Computed values

Crystal	Symmetry	Case	measured	Method	Remark	Result
ZnGeN2	R-3m	-	ZnGeN2 (alloy, P63mc): refractive index = 2.35 (film, at 632.8 nm, rutile prism coupling)	RPBE	doubtful	mean electronic relative permittivity 9.264; long-wavelength refractive index (mean over directions) 3.044
B2 KCl	Pm-3m	-	KCl (Fm-3m): refractive index = 1.49 (at 1064 nm); KCl (phase not stated): electronic permittivity = 2.2 (from n squared)	PBEsol	-	mean electronic relative permittivity 2.686; long-wavelength refractive index (mean over directions) 1.639; birefringence (extraordinary less ordinary index) 0.000
cubic Ag3 Cl4 Rb1	No. 221	-	-	LDA	-	mean electronic relative permittivity 4.827; long-wavelength refractive index (mean over directions) 2.197; birefringence (extraordinary less ordinary index) 0.000
trigonal Cd1 Hg1 Mg1 S3	No. 156	-	-	PBEsol	doubtful	mean electronic relative permittivity 7.038; mean lattice thermal conductivity at 300 K 3.337 W/(m K); lattice thermal conductivity across the c axis at 300 K 4.168 W/(m K); lattice thermal conductivity along the c axis at 300 K 1.674 W/(m K); mean lattice thermal conductivity at 300 K with a single isotope of each element 3.402 W/(m K); long-wavelength refractive index (mean over directions) 2.653
cubic Ca3 Pb1 Se4	No. 221	-	-	PBEsol	doubtful	mean electronic relative permittivity 10.18; long-wavelength refractive index (mean over directions) 3.191
trigonal Al1 N2 Sc1	No. 156	-3% biaxial strain in the (0001) plane	-	PBEsol	-	mean electronic relative permittivity 5.933
TiSiO4	Cmmm	-	-	PBEsol	doubtful	mean electronic relative permittivity 5.740; long-wavelength refractive index (mean over directions) 2.396
rhombohedral cadmium germanium nitride	No. 166	-	-	PBEsol	doubtful	mean electronic relative permittivity 10.45; long-wavelength refractive index (mean over directions) 3.232